B1 SrS | GGA-PBE | linear CTE α_avg (300 K) 14.52 ppm/K | Grüneisen γ(300 K) 1.497 | molar heat capacity at constant pressure and 300 K 48.40 J/(mol K) | third-law entropy at 298.15 K 69.72 J/(mol K) [experiment: linear thermal expansion coefficient = 14 10⁻⁶/K (rock salt, 298 K), heat capacity = 48.7 J/(mol K) (298 K), standard entropy = 16.3 cal/(mol K) (298.15 K, low-temperature calorimetry)]
body-centered cubic Nb | PET-OMAD-S (machine-learned potential) | linear CTE α_avg (300 K) 8.320 ppm/K | Grüneisen γ(300 K) 1.619 | molar heat capacity at constant pressure and 300 K 24.30 J/(mol K) | third-law entropy at 298.15 K 37.39 J/(mol K) [experiment: linear thermal expansion coefficient = 7.2 10⁻⁶/K (mean up to 100 C), Grüneisen parameter = 1.59 (298 K, ultrasonic bulk modulus with handbook expansion and heat capacity), heat capacity = 25.1 J/(mol K) (293 K, listed as c_v), standard entropy = 36.5 J/(mol K) (298 K)]
CaPb₃Se₄ (space group No. 221) | GGA-PBEsol | linear CTE α_avg (300 K) 17.45 ppm/K | Grüneisen γ(300 K) 1.931 | molar heat capacity at constant pressure and 300 K 201.44 J/(mol K) | third-law entropy at 298.15 K 375.20 J/(mol K)
ordered CdTe₀.₅Se₀.₅ (space group No. 115) | PET-OMAD-S (machine-learned potential) | linear CTE α_avg (300 K) 5.095 ppm/K | Grüneisen γ(300 K) 0.532 | molar heat capacity at constant pressure and 300 K 48.58 J/(mol K) | third-law entropy at 298.15 K 91.36 J/(mol K)
zinc-blende GaAs | GGA-PBEsol | linear CTE α_avg (300 K) 6.077 ppm/K | Grüneisen γ(300 K) 0.744 | molar heat capacity at constant pressure and 300 K 46.70 J/(mol K) | third-law entropy at 298.15 K 66.20 J/(mol K) [experiment: linear thermal expansion coefficient = 5.8 10⁻⁶/K (300 K), Grüneisen parameter = 0.75 (high-temperature value, thermal expansion), heat capacity = 50.6 J/(mol K) (zincblende, 300 K), standard entropy = 15.35 cal/(mol K) (298 K)]
argutite (GeO₂) | PET-OMAD-S (machine-learned potential) | linear CTE α_avg (300 K) 5.531 ppm/K | Grüneisen γ(300 K) 1.194 | molar heat capacity at constant pressure and 300 K 52.50 J/(mol K) | third-law entropy at 298.15 K 42.66 J/(mol K) [experiment: linear thermal expansion coefficient = 4.51 10⁻⁶/K (tetragonal, 300 K, directional average), Grüneisen parameter = 1.166 (rutile, 293 K, thermal, from Hill average bulk modulus, ultrasonic pulse), heat capacity = 50.166 J/(mol K) (crII, 298.15 K), standard entropy = 9.5 cal/(mol K) (tetragonal, 298 K)]
sphalerite (ZnS) | GGA-PBEsol | linear CTE α_avg (300 K) 6.717 ppm/K | Grüneisen γ(300 K) 0.825 | molar heat capacity at constant pressure and 300 K 45.18 J/(mol K) | third-law entropy at 298.15 K 58.56 J/(mol K) [experiment: linear thermal expansion coefficient = 6.6 10⁻⁶/K (zinc blende, 298 K), Grüneisen parameter = -0.14 (zincblende, low-temperature limit, from thermal expansion), heat capacity = 11 cal/(mol K) (sphalerite, 298 K), standard entropy = 57.7 J/(mol K) (cubic, 298 K)]
HfGeS (space group No. 129) | GGA-PBEsol | linear CTE α_avg (300 K) 8.975 ppm/K | Grüneisen γ(300 K) 1.653 | molar heat capacity at constant pressure and 300 K 70.20 J/(mol K) | third-law entropy at 298.15 K 88.80 J/(mol K)
Zr₃ScN₄ (space group No. 221) | PET-OMAD-S (machine-learned potential) | linear CTE α_avg (300 K) 6.401 ppm/K | Grüneisen γ(300 K) 1.655 | molar heat capacity at constant pressure and 300 K 155.36 J/(mol K) | third-law entropy at 298.15 K 138.56 J/(mol K)
Mg₃PbS₄ (space group No. 221) | PET-OMAD-S (machine-learned potential) | linear CTE α_avg (300 K) 21.53 ppm/K | Grüneisen γ(300 K) 2.237 | molar heat capacity at constant pressure and 300 K 195.36 J/(mol K) | third-law entropy at 298.15 K 262.88 J/(mol K)
zinc-blende BeSe (space group No. 216), at 12 GPa | DFT-LDA | linear CTE α_avg (300 K) 3.506 ppm/K | Grüneisen γ(300 K) 0.655 | molar heat capacity at constant pressure and 300 K 36.52 J/(mol K) | third-law entropy at 298.15 K 39.36 J/(mol K)
CsCl-type TaMo | GGA-PBEsol | linear CTE α_avg (300 K) 5.593 ppm/K | Grüneisen γ(300 K) 1.714 | molar heat capacity at constant pressure and 300 K 48.26 J/(mol K) | third-law entropy at 298.15 K 64.24 J/(mol K)
rock-salt ZrC (space group Fm-3m) | GGA-PBEsol | linear CTE α_avg (300 K) 5.399 ppm/K | Grüneisen γ(300 K) 1.562 | molar heat capacity at constant pressure and 300 K 37.94 J/(mol K) | third-law entropy at 298.15 K 33.06 J/(mol K) [experiment: linear thermal expansion coefficient = 6.7 10⁻⁶/K (face-centred cubic, 293 to 873 K), heat capacity = 38 J/(mol K), standard entropy = 7.96 cal/(mol K) (single crystal, 298.15 K)]
delta′-LiAl₃ | GGA-PBE | linear CTE α_avg (300 K) 19.07 ppm/K | Grüneisen γ(300 K) 1.607 | molar heat capacity at constant pressure and 300 K 92.64 J/(mol K) | third-law entropy at 298.15 K 99.92 J/(mol K)
rock-salt CsF (space group Fm-3m) | GGA-PBEsol | linear CTE α_avg (300 K) 36.12 ppm/K | Grüneisen γ(300 K) 1.817 | molar heat capacity at constant pressure and 300 K 51.54 J/(mol K) | third-law entropy at 298.15 K 93.40 J/(mol K) [experiment: linear thermal expansion coefficient = 32 10⁻⁶/K (295 K), Grüneisen parameter = 1.49 (expansion), heat capacity = 51.1 J/(mol K) (298 K), standard entropy = 92.8 J/(mol K) (298 K)]
rock-salt LiCl (space group Fm-3m) | GGA-PBEsol | linear CTE α_avg (300 K) 41.14 ppm/K | Grüneisen γ(300 K) 1.863 | molar heat capacity at constant pressure and 300 K 49.00 J/(mol K) | third-law entropy at 298.15 K 57.28 J/(mol K) [experiment: linear thermal expansion coefficient = 44 10⁻⁶/K (rocksalt, 293 K), Grüneisen parameter = 1.639 (rock salt, 300 K), heat capacity = 47.99 J/(mol K) (298 K), standard entropy = 59.29 J/(mol K) (NaCl type, 298 K)]
ZB InP, at 2 GPa | GGA-PBEsol | linear CTE α_avg (300 K) 3.061 ppm/K | Grüneisen γ(300 K) 0.462 | molar heat capacity at constant pressure and 300 K 44.94 J/(mol K) | third-law entropy at 298.15 K 63.94 J/(mol K) [experiment: InP (F-43m) at ambient pressure: Grüneisen parameter = 0.6 (high-temperature value, thermal expansion), heat capacity = 47 J/(mol K) (300 K, calorimetry), standard entropy = 59.8 J/(mol K) (298 K); InP (sphalerite, F-43m) at ambient pressure: linear thermal expansion coefficient = 4.6 10⁻⁶/K (300 K)]
B2 IrAl (space group No. 221), at 2.5 GPa | GGA-PBEsol | linear CTE α_avg (300 K) 7.286 ppm/K | Grüneisen γ(300 K) 2.041 | molar heat capacity at constant pressure and 300 K 45.18 J/(mol K) | third-law entropy at 298.15 K 53.60 J/(mol K)
CdGeO3 ilmenite (space group R-3) | GGA-PBEsol | linear CTE α_avg (300 K) 7.713 ppm/K | Grüneisen γ(300 K) 1.346 | molar heat capacity at constant pressure and 300 K 96.90 J/(mol K) | third-law entropy at 298.15 K 99.65 J/(mol K)
L12 TiRh₃ | GGA-PBEsol | linear CTE α_avg (300 K) 8.178 ppm/K | Grüneisen γ(300 K) 2.202 | molar heat capacity at constant pressure and 300 K 97.48 J/(mol K) | third-law entropy at 298.15 K 122.44 J/(mol K)
ScRh₃ (space group No. 221) | GGA-PBEsol | linear CTE α_avg (300 K) 9.289 ppm/K | Grüneisen γ(300 K) 2.145 | molar heat capacity at constant pressure and 300 K 98.48 J/(mol K) | third-law entropy at 298.15 K 131.32 J/(mol K)
rock-salt NaBr (space group No. 225) | PET-OMAD-S (machine-learned potential) | linear CTE α_avg (300 K) 40.68 ppm/K | Grüneisen γ(300 K) 1.658 | molar heat capacity at constant pressure and 300 K 51.56 J/(mol K) | third-law entropy at 298.15 K 86.88 J/(mol K) [experiment: linear thermal expansion coefficient = 43 10⁻⁶/K (NaCl type), Grüneisen parameter = 1.55 (NaCl structure, high-temperature limit), heat capacity = 51.89 J/(mol K) (B1, 298 K), standard entropy = 87 J/(mol K) (cubic, 298 K)]
face-centered cubic Al | GGA-PBE | linear CTE α_avg (300 K) 20.50 ppm/K | Grüneisen γ(300 K) 2.081 | molar heat capacity at constant pressure and 300 K 23.98 J/(mol K) | third-law entropy at 298.15 K 27.47 J/(mol K) [experiment: linear thermal expansion coefficient = 23.5 10⁻⁶/K (fcc, 273 to 373 K), Grüneisen parameter = 2.17 (293 K, from expansion), heat capacity = 24 J/(mol K) (fcc), standard entropy = 28.3 J/(mol K) (298.15 K, evaluated compilation)]
rock-salt KCl (space group No. 225) | DFT-LDA | linear CTE α_avg (300 K) 29.43 ppm/K | Grüneisen γ(300 K) 1.519 | molar heat capacity at constant pressure and 300 K 50.16 J/(mol K) | third-law entropy at 298.15 K 77.94 J/(mol K) [experiment: linear thermal expansion coefficient = 36.5 10⁻⁶/K (rocksalt), Grüneisen parameter = 1.6 (298.15 K, thermodynamic), heat capacity = 51.3 J/(mol K) (298 K), standard entropy = 19.73 cal/(mol K) (sylvite, 298 K)]